Calculated properties

When CsLiPbCl6 in P312 is calculated with r2SCAN+rVV10, the volume is 32 Å³ per atom.
We ran r2SCAN+rVV10 on KC4 in Immm and found that its volume is 19 Å³ per atom.
We ran HSE06+D3(BJ) on InGaTe3 in Cmc21 and found that its volume is 30 Å³ per atom.
When hafnia in C2/m is calculated with AM05, the volume is 14 Å³ per atom. Experiment gives HfO2 (P21/c) a volume of 11.53 Å³/atom (diffraction).
We ran MS0 on LiBSe2 in I-42d (-0.5% uniaxial deformation along [001]) and found that its volume is 18 Å³ per atom.
When ThMgZn in P-62m is calculated with r²SCAN, the volume is 24 Å³ per atom.
When AuRh7 in Fm-3m (+1.2% uniaxial deformation along [110]) is calculated with r²SCAN, the volume is 14 Å³ per atom.
When YScO2Te in P21/m is calculated with r²SCAN, the volume is 19 Å³ per atom.
We ran r²SCAN on RbKAgP in Ama2 and found that its volume is 30 Å³ per atom.
We ran r2SCAN+rVV10 on SnSi3Te4 in R3m and found that its volume is 28 Å³ per atom.
We ran r2SCAN+rVV10 on Na4EuGe2Te6 in C2 and found that its volume is 31 Å³ per atom.
When Zn2OSe in I-42d is calculated with r²SCAN, the volume is 16 Å³ per atom.
We ran HSE on Ho2O2Se in P-3m1 and found that its volume is 17 Å³ per atom. In the lab, it shows a volume of 16.98 Å³/atom (diffraction).
When PtAu3 in C2/m is calculated with r²SCAN, the volume is 17 Å³ per atom.
We ran HSE on Zr2Ag3 in P4/nmm ((100) plane strained biaxially by -2%) and found that its volume is 19 Å³ per atom.
When Sm3Rh4Ge13 in Pm-3n is calculated with r²SCAN, the volume is 18 Å³ per atom.
When cubic zirconium mononitride is calculated with DFT-LDA, the volume is 12 Å³ per atom. Measurements on ZrN (Fm-3m) find a volume of 11.99 Å³/atom (diffraction).
We ran N12 on In2AlNAs2 in P3m1 and found that its volume is 21 Å³ per atom.
When CdHg2Zn2S5 in R3m is calculated with GGA-PBEsol, the volume is 23 Å³ per atom.
When Ta2Pd in P4/nmm is calculated with r²SCAN, the volume is 17 Å³ per atom.
We ran r²SCAN on Pb2SnZnS4 in Pm (under 8 GPa) and found that its volume is 23 Å³ per atom.
We ran r2SCAN+U+rVV10 on HgMn3Cl8 in R-3m and found that its volume is 24 Å³ per atom.
We ran r2SCAN+rVV10 on Y2Ge in Pnma and found that its volume is 26 Å³ per atom.
When Sc2CuAgSe4 in Cm (under 6 GPa) is calculated with SevenNet-l3i5+D3(BJ) (machine-learned potential), the volume is 20 Å³ per atom.